DFT results

formula	space group	system	method	remark	result	expt.
Fe1 Ni2 Pt6	Fmmm	-	r²SCAN	-	formation energy from the elements -0.2 eV atom⁻¹	-
La2 Ru2 Sn1	C2/c	-	r²SCAN	-	C46 4.3 GPa	-
Cd1 Cs1 Se3 Y1	Cmcm	-	Boltzmann equation in r2SCAN+rVV10	-	wave-like tunneling fraction of the lattice thermal conductivity at room temperature from the Boltzmann transport equation with r2SCAN 7.09 %; κ_lat anisotropy (most conductive over least conductive direction) at room temperature in r2SCAN with a dispersion correction 3.04; lowest directional κL at room temperature (r2SCAN+vdW) 0.69 W/m-K; mean relative phonon linewidth at room temperature (dispersion-corrected r2SCAN) 2.0 %; Tr(κL)/3 at room temperature from DFT (r2SCAN) and the Boltzmann transport equation 1.41 W/m-K	-
Ga3 Sc2 Zn1	P3m1	-	r²SCAN	-	Sc 3d partial density of states at the Fermi level per eV per Sc atom 0.93; Zn 3d partial density of states at the Fermi level per eV per Zn atom 0.014; Ga 4s partial density of states at the Fermi level per eV per Ga atom 0.020; Ga 4p partial density of states at the Fermi level per eV per Ga atom 0.16	-
CrSi2-type NbGe2	-	-	r²SCAN	-	unscreened free-electron (Drude) plasma energy 3.41 eV; minimum unscreened plasma energy over polarizations 3.25 eV; lowest plasmon frequency 19.46 eV; fraction of incident sunlight absorbed by an opaque specimen 45 %; luminous transmittance T_lum for a 10 nm thin film 13 %; bandwidth of hyperbolic dispersion 0.00 eV	-
Cl2 H2 Mg1 Ni1 O2	P3m1	-	r2SCAN+U+rVV10	-	absolute value of the nuclear quadrupole coupling constant of nickel 0.546 MHz; highest NQR transition frequency for Ni 0.273 MHz	-
Au1 La1 Te2	Pbcm	-	r2SCAN+rVV10	-	single-axis rms displacement u_rms (La, 298 K) 0.107 Å; single-axis rms displacement u_rms (Au, 298 K) 0.141 Å; single-axis rms displacement u_rms (Te, 298 K) 0.106 Å	-
Ti2Nb4N3	Cm	-	PBEsol	-	lowest zone-center optical phonon frequency (negative if imaginary) 158.1 cm^-1; electron-phonon interaction constant lambda 0.286; electron mean free path at room temperature 6.832 nm	-
Ba4Nb3O10	I4/mmm	-	r²SCAN	-	unscreened free-electron (Drude) plasma energy 3.47 eV; minimum unscreened plasma energy over polarizations 1.50 eV; lowest plasmon frequency 2.01 eV; photon-energy span of the clear window above the plasmon 2.66 eV; absorptive part ε2 of the interband dielectric function averaged from 800 to 2500 nm 8.5	-
Ag1 Y1 Zr1	Cmcm	-	r²SCAN	-	shear modulus G 33.9 GPa; Young's modulus E 88.6 GPa; Poisson's coefficient ν 0.31; calculated density 6.71 g cm⁻³; modulus of hydrostatic compression 76.0 GPa; universal anisotropy factor AU 0.37	-
O4 Rh1 Sb1	I41md	-	r²SCAN	-	Sb–O nearest-neighbor distance 1.97 Å; Rh–O nearest-neighbor distance 2.01 Å	-
Ba8Sb4H2O	I4/mmm	(101) surface, ending in half a plane of BaO over Ba, from the bulk band edges	HSE06	-	E_vac − E_CBM 1.4 eV	-
Bi4 Cd1 Sr4 Zn1	Cm	-	PBEsol	-	K0 30 GPa	-
Rb4SnO4	P-1	-	DD-RSH-CAM	-	calculated fundamental gap at the DD-RSH-CAM level 6.04 eV	-
Mo2 O4 Zn1	P1	-	r2SCAN+U	-	formation energy from the elements -1.8 eV atom⁻¹	-
Cl3 H2 I1 K6	C2/m	-	r2SCAN+rVV10	-	energy offset between the first and second valence bands 0.01 eV	-
LaCoO3	C2/c	-	HSE06	-	HSE06 Young's modulus 171 GPa; G_HSE06 64 GPa; HSE06 bulk modulus 185 GPa; specific Young's modulus 23.7 GPa cm³/g	LaCoO3 (R-3c): Young's modulus 83 GPa (ceramic), bulk modulus 135 GPa (powder, 290 K, neutron diffraction to 6 GPa)
As1 Rh2	Fm-3m	-	r²SCAN	-	electrical resistivity of a square nanowire 8 nm wide at room temperature (r2SCAN) 17.9 μΩ·cm	-
Nb4SnC2Bi	P-6m2	-	r²SCAN	-	Vzz at the Sn nucleus -28.9 ×10²¹ V/m²; asymmetry parameter of the electric field gradient at Sn 0.00; Vzz at the C nucleus 0.14 ×10²¹ V/m²; asymmetry parameter of the electric field gradient at C 0.00; Vzz at the Bi nucleus -42.7 ×10²¹ V/m²; asymmetry parameter of the electric field gradient at Bi 0.00	-
Cs1 Ga7	R-3m	hole carriers	r2SCAN with spin–orbit coupling	The undoped crystal's own electrons and holes change the coefficient by 10 μV/K or more up to 10²⁰ per cm³ at 300 K, up to 10²⁰ at 600 K and up to 10²⁰ at 900 K, and the second set's often at heavier doping and lower temperature too. Those values, of which some even have their sign reversed, hang on the overlap, and on giving electrons and holes the same relaxation time. r2SCAN can close a real gap. HSE06 gives these bands no gap	Seebeck coefficient α for a doping density of 1e+18/cm³ at room temperature -28 uV/K; Seebeck coefficient α for a doping density of 1e+19/cm³ at room temperature -28 uV/K; Seebeck coefficient α for a doping density of 1e+20/cm³ at room temperature -30 uV/K; Seebeck coefficient α for a doping density of 1e+21/cm³ at room temperature 1 uV/K	-
iron monosilicide on amorphous hafnium oxide	-	-	r²SCAN	a learned potential made the glass	Φm of the separated electrode 4.630 eV; W_sep (unrelaxed) 1.521 J/m2	-
Ba2AuSn2	C2/m	-	r²SCAN	-	real permittivity ε′ at 633 nm 5.5; imaginary part of the dielectric function at 633 nm 15	-
VFe14Ir	Cmmm	-	r2SCAN with spin–orbit coupling	-	V orbital magnetic moment (spin quantization axis along a) -0.033 Bohr magnetons	-
amorphous Mo-Nb-Ni (32 at.% Nb and 18 at.% Ni, balance Mo)	-	-	r²SCAN	a learned potential made the glass; some cells are partly ordered	harmonic heat capacity at 100 K 0.179 J/g·K; harmonic heat capacity at 150 K 0.226 J/g·K; harmonic heat capacity at 200 K 0.248 J/g·K; harmonic heat capacity at 250 K 0.260 J/g·K; harmonic heat capacity at room temperature 0.266 J/g·K; harmonic heat capacity at 400 K 0.273 J/g·K	-
Au3 Ta4 Zn1 Zr4	I4mm	-	HSE06	-	calculated energy band gap 0.0 eV	-
Au1 I4 K1	P21/c	-	r2SCAN+rVV10	-	energy above the convex hull 0.0 meV atom⁻¹; cohesive energy 2.37 eV atom⁻¹; calculated density 5.34 g cm⁻³; formation energy per atom including spin-orbit coupling -0.607 eV atom⁻¹	-
cubic potassium hexachlorostannate (100)/tetragonal potassium tetrachloropalladate(II) (001) interface	-	-	r2SCAN+rVV10	-	work of separation W_sep 0.568 J/m2; d_min (film–substrate) 3.24 Å; potential step due to the interface dipole 0.766 eV	-
Ce1 Cs3 La2 Se6	C2/m	-	HSE06	-	calculated smallest valence-to-conduction band separation at the same k-point 3.10 eV	-
B3 Ga3 O13 Zn4	P-43n	-	HSE06	-	calculated energy band gap 4.5 eV	-
YCuO3	Pnma	-	r²SCAN	-	C11 158 GPa; C12 142 GPa; C13 77.6 GPa; C22 322 GPa; C23 111 GPa; C33 220 GPa	-
Cu4 S16 Zr7	R3m	Cl_S, 9b (0.17 0.83 0.02), allowed μi giving the lowest defect E_form	r2SCAN with HSE06 band edges	-	charge-state +1 formation energy (EF at the VB maximum) -0.85 eV; charge-state 0 formation energy (EF at the VB maximum) 0.24 eV	-
LiZnSb	F-43m	-	r²SCAN	-	C11 80.3 GPa; C12 30.9 GPa; C44 37.4 GPa	-